diffusion Monte Carlo on cohesion (with LDA's fixed nodes) gives LiScS2 (R-3m) a cohesive energy by diffusion Monte Carlo of 4.85 eV per atom. Experiment gives K2SiO3 (P21/c) a volume of 16.80 Å³/atom (diffraction). r2SCAN+rVV10 gives potassium metasilicate (Cmcm) a volume of 16.2 Å³/atom. r2SCAN meta-GGA gives CsCl-type PdCu (pressure: 20 GPa) an electron-phonon coupling constant λ of 0.096 and an electrons' mean free path at 300 K of 37.69 nm. r2SCAN+rVV10 predicts that BaI4 (C2/m) has a calculated band gap of 1.68 eV. As measured, PbTe (Fm-3m) has a surface ionisation energy of 5 eV (sum of gap and electron affinity). r2SCAN meta-GGA predicts that B1 lead(II) telluride(100) has a surface ionization energy of 4.76 eV. r2SCAN meta-GGA gives Li3Ga2 (R-3m) a shear modulus of 38 GPa and a Young's modulus of 88 GPa. r2SCAN+rVV10 predicts that Hg4AsSeI (R3m) has a net magnetic moment of 0.00 μB/atom. r2SCAN meta-GGA gives Tm8Ir3Au5 (Pm-3m) a density of 14.65 g/cm³, an energy above competing phases of 29 meV/atom and a states at Fermi level of 0.52 per eV per atom.